monoclinic Rh2Mn2MgP4 (P21/c, #14) by r2SCAN -> average volume per atom 13.9 A^3/atom
rhombohedral InCo4Ti3 (R-3m, #166) by r2SCAN -> average volume per atom 13.6 A^3/atom
orthorhombic Mn2NaCl5 (Cmcm, #63) by r2SCAN+U+rVV10 -> average volume per atom 28.2 A^3/atom
Ba3P2Se8 (P-3m1) by r2SCAN+rVV10 -> average volume per atom 29.0 A^3/atom
monoclinic Fe3Ni2Te4 (C2/m, #12) by r2SCAN -> average volume per atom 19.5 A^3/atom
monoclinic SnCSi3 (Cm, #8) by PET-OMAD-S (machine-learned potential) -> average volume per atom 17.7 A^3/atom
orthorhombic B4NP2Sb (Pmm2, #25) by PBEsol -> average volume per atom 11.4 A^3/atom
tetragonal CdAs2 (I4122, #98) by r2SCAN+rVV10 -> average volume per atom 24.9 A^3/atom
orthorhombic Ni3Si2 (Fdd2, #43) by r2SCAN -> average volume per atom 10.7 A^3/atom
hexagonal Zn2YLaGe2 (P63/mmc, #194) by r2SCAN -> average volume per atom 21.7 A^3/atom
cubic TaCs3S4 (I-43m, #217) by r2SCAN -> average volume per atom 37.7 A^3/atom [experiment: TaCs3S4 (Pnma): volume 35.46 Å³/atom (153 K, diffraction)]
monoclinic NiP4 (P21/c, #14) by r2SCAN -> average volume per atom 15.1 A^3/atom
cubic MgMnIn2F6 (Fm-3m, #225) by MACE-MPA-0 (machine-learned potential) -> average volume per atom 15.2 A^3/atom
tetragonal NbHfGe (I4/mmm, #139) by r2SCAN -> average volume per atom 18.2 A^3/atom
monoclinic Sr4GeSI2 (P2/m, #10) by optB88-vdW -> average volume per atom 35.8 A^3/atom
rhombohedral Au2AgPtCa4 (R-3m, #166) by r2SCAN -> average volume per atom 23.1 A^3/atom
tetragonal Al4Co (I4/mmm, #139) by r2SCAN -> average volume per atom 14.1 A^3/atom
tetragonal MgTb2Ge2H (P4/mbm, #127) by PBEsol -> average volume per atom 17.9 A^3/atom
tetragonal NaK2SbSe4 (I-42m, #121) by r2SCAN+rVV10 -> average volume per atom 29.1 A^3/atom
orthorhombic ZnGeN2 (Pna21) by WC -> average volume per atom 11.5 A^3/atom [experiment: volume 11.40 Å³/atom (diffraction)]
triclinic AgBa2C (P1, #1) by r2SCAN -> average volume per atom 33.6 A^3/atom
rhombohedral CrTi3HfC5 (R3m, #160) by r2SCAN -> average volume per atom 10.2 A^3/atom
monoclinic AgPt3Pd (C2/c, #15) by EAM (force field) -> average volume per atom 15.0 A^3/atom
cubic In2MnO4 (Fd-3m, #227) by r2SCAN+U -> average volume per atom 13.2 A^3/atom
rock-salt LuBi (Fm-3m), -0.5% uniaxial strain along [001] by rev-vdW-DF2 -> average volume per atom 29.9 A^3/atom
YSc2InC (P4/mmm) by r2SCAN -> average volume per atom 20.5 A^3/atom
Mg2ScSn (P4/mmm) by LDA -> average volume per atom 20.5 A^3/atom
tetragonal HfFr4Po4 (I-42m, #121) by r2SCAN+rVV10 -> average volume per atom 54.9 A^3/atom
orthorhombic AgTi2 (Cmcm, #63) by r2SCAN -> average volume per atom 17.2 A^3/atom
Ba7Ti(BO3)6 (R-3) by r2SCAN -> average volume per atom 14.7 A^3/atom
tetragonal AuPt2Rh (P4/mmm, #123) by r2SCAN -> average volume per atom 15.6 A^3/atom
monoclinic Bi2SnIn2 (C2/m, #12) by rev-vdW-DF2 -> average volume per atom 31.0 A^3/atom